vdW-DF-cx run on orthorhombic In₅PAs₄ [Imm2] finished: volume = 28.3 Å³ per atom
r2SCAN meta-GGA run on tetragonal AlAg₃La [I4mm] finished: field gradient Vzz (La) = 3.53 ×10²¹ V/m², field gradient's asymmetry (La) = 0.00, quadrupole coupling size (La) = 17.6 MHz, highest NQR line (La) = 3.77 MHz, field gradient Vzz (Al) = -0.26 ×10²¹ V/m², field gradient's asymmetry (Al) = 0.00
r2SCAN meta-GGA run on EuTiO3 [Pm-3m] (remark: the magnetic order is undecided) finished: net magnetic moment = 0.00 μB per atom [observed: EuTiO3 (I4/mcm): saturation moment per atom 1.386 μB (powder, in a saturating field, 1.3 K, saturation magnetisation above 1.4 T)]
r2SCAN meta-GGA run on tetragonal InTiZrSc [P4/nmm] finished: field gradient Vzz (In) = 6.71 ×10²¹ V/m², field gradient's asymmetry (In) = 0.04, quadrupole coupling size (In) = 125 MHz, highest NQR line (In) = 20.9 MHz
r2SCAN meta-GGA run on tetragonal Ca₅Ge₂P [I4/mcm] finished: bulk modulus = 45 GPa
r2SCAN+rVV10 run on tetradymite-type Sb₂Te₂Se(011̄11), Te-terminated, with Sb beneath, from the bulk band edges finished: surface electron affinity = 4.36 eV
r2SCAN meta-GGA run on tetragonal Au₃Pd₁₂Mo [P4/mmm] finished: volume = 15.4 Å³ per atom
DFT (PBEsol) run on tetragonal RuSrO₃ [I4/mcm], -1.2% biaxial strain parallel to (100) (remark: doubtful) finished: energy relative to the unstrained cell = 3.494 meV/atom, mean in-plane stress, positive in tension = -3.577 GPa
r2SCAN meta-GGA run on tetragonal SnAlMg₆ [P4/mmm] finished: volume = 21.5 Å³ per atom
r2SCAN meta-GGA run on rhombohedral BiCaO₃ [R3̄] finished: elastic constant (C15) = 2.9 GPa
r2SCAN meta-GGA run on rock-salt SrO [Fm-3m] finished: highest mode slope = 6.4 cm-1/GPa, highest mode Gruneisen parameter = 2.80, least Gruneisen parameter of modes from 50 cm-1 = 2.8, bulk modulus = 94 GPa [observed: bulk modulus 89.28 GPa (298 K, isothermal)]
r2SCAN meta-GGA run on orthorhombic BiScO₄ [Cmmm] finished: mean electron effective mass = 0.25 electron masses
r2SCAN meta-GGA run on MnRh2S4 [Fd-3m], at 300 K finished: frequency below which heat is carried (50%) = 61 cm-1, frequency below which heat is carried (90%) = 117 cm-1
r2SCAN meta-GGA run on orthorhombic Ga₅CuPtLa [Imm2] finished: plasma frequency = 4.42 eV, rms Fermi velocity = 6.01 ×10⁵ m/s, resistivity times mean free path = 16.4 ×10⁻¹⁶ Ω m², lowest plasma frequency = 3.97 eV, highest plasma frequency = 4.78 eV, resistivity times mean free path along best axis = 14.5 ×10⁻¹⁶ Ω m²
MS-B86bl run on rhombohedral MnK₂GeF₆ [R3̄] finished: net magnetic moment = 0.50 μB per atom
r2SCAN+rVV10 and r2SCAN run on trigonal GaGeAsS [P3m1] (remark: signs depend on the cell's orientation) finished: piezoelectric stress coefficient (e15) = 0.02 C/m², piezoelectric stress coefficient (e22) = 0.18 C/m², piezoelectric stress coefficient (e31) = 0.12 C/m², piezoelectric stress coefficient (e33) = -0.03 C/m²
HSE06 hybrid DFT run on trigonal Pt₂Ba₅O₉ [P321] finished: calculated band gap = 3.68 eV
HSE06 hybrid DFT run on monoclinic V₂CsCl₆ [C2/m] finished: sizes of the largest moments within atomic spheres (V) = 2.42 μB
r2SCAN meta-GGA run on orthorhombic Ga₅CuIr₆ [Cmmm] finished: states at the Fermi level per eV per atom of its element (Ir 5d) = 0.26, states at the Fermi level per eV per atom of its element (Cu 3d) = 0.22, states at the Fermi level per eV per atom of its element (Ga 4s) = 0.008, states at the Fermi level per eV per atom of its element (Ga 4p) = 0.073
r2SCAN meta-GGA run on Ru6ZnSi5 [Immm] finished: states at the Fermi level = 0.21 per eV per atom
r2SCAN+U run on CaTi2O4-type Cr₂MgO₄(131), terminated by a half layer of O, with a half layer of MgO, a half layer of Cr₂O, a half layer of MgO, a half layer of O and O beneath finished: filled surface states above valence top = 0.26 eV, empty surface states below conduction bottom = 1.09 eV, tensile surface stress averaged over directions = 1.6 N/m
r2SCAN shifted to the HSE06 gap run on trigonal Au₂KRb₃H₆ [P3̄m1] finished: refractive index at 589 nm (across c) = 1.97, refractive index at 589 nm (along c) = 1.82
r2SCAN meta-GGA run on ScMn2Fe4InSn5 [Amm2] finished: density = 7.91 g/cm³, cohesive energy = 3.80 eV/atom, states at Fermi level = 0.476 per eV per atom
r2SCAN+rVV10 run on K3Na3PbI8 [R-3m] finished: volume = 39.7 Å³ per atom